- cesium nitrate [P3_1]: revPBE (remark: it relaxed far from the starting structure) volume 22 Å³/atom; vs experiment: volume 18.00 Å³/atom (diffraction)